Simulation summary

Crystal & Space group & Case & Theory & Remark & E_f [eV/atom] & experimental value \\
\hline
β-pyrochlore Os2CsO6 & - & - & vdW-DF2 & - & -1.5 & - \\
Sn2Zn4Sc3 & #12 & - & r2SCAN & - & -0.5 & - \\
MoSnO4 & #109 & - & r2SCAN & - & -1.9 & - \\
Sc3CuO6 & #146 & - & r2SCAN & - & -3.0 & - \\
Cd3Pb2SSe4 & #44 & - & optB86b-vdW & doubtful: it includes the strain energy of another functional's geometry & -0.5 & - \\
C10H16N10OS2 & P-1 & - & r²SCAN+rVV10 & - & -0.1 & - \\
Rh2CoFeTi8 & #139 & - & SOGGA11 & - & -0.4 & - \\
LaRb3F6 & #14 & - & PBE0 & - & -3.4 & - \\
La2Au6In & Fm-3m & - & PET-MAD-S 1.6 (machine-learned potential) & - & -0.6 & - \\
HfZrTaTe6 & Cm & - & rVV10 & - & -0.6 & - \\
CuSi2O5 & #12 & - & r²SCAN+U+rVV10 & - & -2.5 & - \\
CoRuMgSi & #216 & - & PBEsol & - & -0.4 & - \\
MgBeSi2As4 & I-4 & - & LDA & - & -0.2 & - \\
SnCo6Y12 & #204 & - & r2SCAN & - & -0.2 & - \\
CuAuLu2Ge2 & #156 & - & PBEsol & - & -0.7 & - \\
GaMnCrC & #164 & - & r2SCAN & - & -0.1 & - \\
Pt2Au3 & R-3m & - & HSE06 & doubtful: it includes the strain energy of another functional's geometry & 0.0 & - \\
Al3AgSc3Ge2 & #189 & - & r2SCAN & - & -0.6 & - \\
Y2MgGa3 & Fmmm & - & r2SCAN & - & -0.6 & - \\
ZnHg2Sn2S5 & #160 & - & LAK & doubtful: it includes the strain energy of another functional's geometry & -0.3 & - \\
Pb2Zn2S3Te & R3m & - & r2SCAN & - & -0.6 & - \\
InBiSr2Se5 & #36 & - & r²SCAN+rVV10 & - & -1.4 & - \\
Al3Th & #194 & - & r2SCAN & - & -0.4 & formation enthalpy = -26.7 kcal/mol, or -0.289 eV/atom (298 K) \\
ZrTi2Al5 & I4/mmm & - & r2SCAN & - & -0.5 & - \\
InFe2S2 & #139 & - & SCAN & doubtful: it includes the strain energy of another functional's geometry & -0.2 & - \\
PbLiNaGeBr6 & #146 & - & PET-OMat-S (machine-learned potential) & - & -1.2 & - \\
ZnTi2P3O12 & #167 & - & r²SCAN+U & - & -2.7 & - \\
HfAgNiCu & Pmmm & - & MS-PBEl & - & 0.0 & - \\
Zn0.125Mg0.875GeO3 & #148 & random-alloy phase & r2SCAN & - & -2.3 & - \\
InAu6 & #148 & - & PBEsol & - & 0.0 & - \\
V12PdPt3 & Pmmm & - & r2SCAN & - & -0.4 & - \\
Cu2ZnSnSe4 & I-42m & - & revPBE & - & -0.4 & Cu2ZnSnSe4 (I-4): formation enthalpy = -0.5079 eV/atom (calorimetry of direct synthesis from the elements) \\